Computed values

Formula; Space group; Theory; Remark; Result; experiment
VTi₅C₆; C2/m; r²SCAN; -; "highest phonon frequency ω_max 750 cm^-1; average phonon frequency ⟨ω⟩ 446 cm^-1; first-moment Debye temperature 856 K; largest phonon band gap 27 cm^-1; ZPE 83.0 meV atom⁻¹; specific heat at constant volume at 298 K 0.563 J/(g K)"; -
CdS (cadmium sulphide); R3m; r²SCAN+rVV10; -; "highest phonon frequency ω_max 301 cm^-1; average phonon frequency ⟨ω⟩ 175 cm^-1; first-moment Debye temperature 335 K; largest phonon band gap 86 cm^-1; ZPE 32.5 meV atom⁻¹; specific heat at constant volume at 298 K 0.320 J/(g K)"; CdS (wurtzite, P63mc): Debye temperature = 215 K (calorimetric, low-temperature limit)
RuY₂O₆; P2₁/c; r²SCAN; may be too low, without LO-TO splitting; highest phonon frequency ω_max 709 cm^-1; -
Mn₂CoS₄; C2/m; r²SCAN; -; "highest phonon frequency ω_max 340 cm^-1; average phonon frequency ⟨ω⟩ 198 cm^-1; first-moment Debye temperature 380 K; largest phonon band gap 0 cm^-1; ZPE 36.8 meV atom⁻¹; specific heat at constant volume at 298 K 0.540 J/(g K)"; -
YB6; Pm-3m; r²SCAN; -; "highest phonon frequency ω_max 1346 cm^-1; average phonon frequency ⟨ω⟩ 607 cm^-1; first-moment Debye temperature 1165 K; largest phonon band gap 199 cm^-1; ZPE 113.0 meV atom⁻¹; specific heat at constant volume at 298 K 0.614 J/(g K)"; Debye temperature = 706 K (CaB6-type cubic, single crystal, calorimetric, low-temperature specific heat)
ordered Sn₀.₅Ge₀.₅Te; R3̄m; r²SCAN+rVV10; "has imaginary modes; may be too low, without LO-TO splitting"; highest phonon frequency ω_max 160 cm^-1; -
Cd₂HgO₃; R3̄m; r²SCAN; -; "highest phonon frequency ω_max 715 cm^-1; zone-center wavenumber ν_LO of the highest longitudinal mode 714 cm^-1"; -
Cr₄InMgSe₈; F4̄3m; r²SCAN; -; "highest phonon frequency ω_max 282 cm^-1; average phonon frequency ⟨ω⟩ 170 cm^-1; first-moment Debye temperature 326 K; largest phonon band gap 9 cm^-1; ZPE 31.6 meV atom⁻¹; specific heat at constant volume at 298 K 0.335 J/(g K)"; -
SmCrO₄ (samarium chromate(V)); I4₁22; r²SCAN+U; -; "highest phonon frequency ω_max 934 cm^-1; zone-center wavenumber ν_LO of the highest longitudinal mode 891 cm^-1; average phonon frequency ⟨ω⟩ 368 cm^-1; first-moment Debye temperature 706 K; largest phonon band gap 241 cm^-1; ZPE 68.5 meV atom⁻¹"; -
AlTi₈C₄; I4/m; r²SCAN; -; "highest phonon frequency ω_max 680 cm^-1; average phonon frequency ⟨ω⟩ 360 cm^-1; first-moment Debye temperature 690 K; largest phonon band gap 159 cm^-1; ZPE 66.9 meV atom⁻¹; specific heat at constant volume at 298 K 0.543 J/(g K)"; -
rutile-type cobalt fluoride; -; r²SCAN+U; -; "highest phonon frequency ω_max 528 cm^-1; zone-center wavenumber ν_LO of the highest longitudinal mode 523 cm^-1; average phonon frequency ⟨ω⟩ 270 cm^-1; first-moment Debye temperature 518 K; largest phonon band gap 0 cm^-1; ZPE 50.2 meV atom⁻¹"; Debye temperature = 422.5 K (rutile, 298 K, from elastic constants, from Hill average sound velocities at room temperature, ultrasonic pulse)
NaGaGe2O6; C2/c; r²SCAN; -; "highest phonon frequency ω_max 951 cm^-1; zone-center wavenumber ν_LO of the highest longitudinal mode 951 cm^-1; average phonon frequency ⟨ω⟩ 390 cm^-1; first-moment Debye temperature 748 K; largest phonon band gap 133 cm^-1; ZPE 72.5 meV atom⁻¹"; -